r2SCAN run on Ta3Fe2Ru [#123] finished: energy above hull = 26 meV/atom, cohesive energy = 6.77 eV/atom, states at Fermi level = 0.58 per eV per atom, unenhanced Sommerfeld coefficient = 8.22 mJ/(mol K²), density = 14.07 g/cm³, formation energy with spin-orbit coupling = -0.205 eV/atom
PBEsol+DMFT run on Y2PdAu3Ga4 [#115] finished: electronic heat capacity coefficient γ = 10.76 mJ/(mol K²)
r2SCAN run on TlV3O8 [#11] finished: isochoric heat capacity (50 K) = 48 J/(mol K), isochoric heat capacity (100 K) = 100 J/(mol K), isochoric heat capacity (200 K) = 176 J/(mol K), isochoric heat capacity (298 K) = 220 J/(mol K), isochoric heat capacity (600 K) = 271 J/(mol K), isochoric heat capacity (1000 K) = 288 J/(mol K)
PBEsol+DMFT run on RuCo2PdNi4 [Pmmm] finished: electronic heat capacity coefficient γ = 78.128 mJ/(mol K²)
r2SCAN run on ZrNi15Zn4 [P4/mmm] finished: energy above hull = 32 meV/atom, cohesive energy = 4.23 eV/atom, states at Fermi level = 0.61 per eV per atom, unenhanced Sommerfeld coefficient = 28.8 mJ/(mol K²), density = 8.99 g/cm³
r2SCAN+rVV10 run on LiGaI3 [#11] finished: vibrational entropy (50 K) = 51.5 J/(mol K), vibrational entropy (100 K) = 108.5 J/(mol K), vibrational entropy (200 K) = 183.0 J/(mol K), vibrational entropy (298 K) = 230.5 J/(mol K), vibrational entropy (600 K) = 316.0 J/(mol K), vibrational entropy (1000 K) = 379.5 J/(mol K)
r2SCAN run on Ca2MgAu2In3 [Cm] finished: energy above hull = 22 meV/atom, cohesive energy = 3.13 eV/atom, states at Fermi level = 0.34 per eV per atom, unenhanced Sommerfeld coefficient = 6.40 mJ/(mol K²), density = 7.43 g/cm³, formation energy with spin-orbit coupling = -0.657 eV/atom
r2SCAN+rVV10, harmonic run on InSBr (indium sulfide bromide) [#61] (remark: relaxed again to a c axis 18% shorter than its try's) finished: ratio of the lowest phonon gap's upper edge to its lower (1 if there is no gap) by r2SCAN = 1.62, zero-point energy by r2SCAN = 29.3 meV per atom, vibrational entropy at 298 K by r2SCAN = 120.3 J/(mol K)
r2SCAN+rVV10 run on CrVSe4 [#10] finished: energy above hull = 46 meV/atom, cohesive energy = 3.99 eV/atom, states at Fermi level = 0.16 per eV per atom, unenhanced Sommerfeld coefficient = 2.28 mJ/(mol K²), density = 5.55 g/cm³
PBEsol run on La2O3 [R-3] finished: lowest optical phonon at the zone centre (negative if imaginary) = 97.64 cm⁻¹, mean linear thermal expansion coefficient at 300 K = 5.303 10⁻⁶/K, mean Grüneisen parameter at 300 K = 0.710, heat capacity at constant pressure at 300 K = 108.90 J/(mol K), entropy at 298.15 K = 130.85 J/(mol K) [measured: La2O3 (P-3m1): linear thermal expansion coefficient 11.9 10⁻⁶/K (298 to 1053 K), heat capacity 108.8 J/(mol K) (298.15 K, evaluated compilation), standard entropy 127.3 J/(mol K) (298.15 K, evaluated compilation)]
r2SCAN run on Fe2Rh6B [Fm-3m] finished: energy above hull = 30 meV/atom, cohesive energy = 5.53 eV/atom, states at Fermi level = 0.61 per eV per atom, unenhanced Sommerfeld coefficient = 12.87 mJ/(mol K²), density = 10.42 g/cm³
r2SCAN run on Sr2CoZnN [#123] finished: energy above hull = 89 meV/atom, cohesive energy = 3.29 eV/atom, states at Fermi level = 0.42 per eV per atom, unenhanced Sommerfeld coefficient = 4.90 mJ/(mol K²), density = 4.92 g/cm³
r2SCAN run on Ca2AuSn [P4/mmm] finished: energy above hull = 55 meV/atom, cohesive energy = 3.46 eV/atom, states at Fermi level = 0.37 per eV per atom, unenhanced Sommerfeld coefficient = 3.52 mJ/(mol K²), density = 6.34 g/cm³, formation energy with spin-orbit coupling = -0.745 eV/atom
r2SCAN+rVV10 run on Nb3SeBr7 [P3m1] finished: vibrational entropy (50 K) = 46 J/(mol K), vibrational entropy (100 K) = 140 J/(mol K), vibrational entropy (200 K) = 289 J/(mol K), vibrational entropy (298 K) = 389 J/(mol K), vibrational entropy (600 K) = 575 J/(mol K), vibrational entropy (1000 K) = 715 J/(mol K)
PBEsol+DMFT run on Ru2Te [P63/mmc] finished: electronic heat capacity coefficient γ = 8.964 mJ/(mol K²)
r2SCAN run on ordered Y3PTe0.5S1.5 [#12] finished: energy above hull = 49 meV/atom, cohesive energy = 5.59 eV/atom, states at Fermi level = 0.31 per eV per atom, unenhanced Sommerfeld coefficient = 4.44 mJ/(mol K²), density = 4.90 g/cm³, formation energy with spin-orbit coupling = -2.033 eV/atom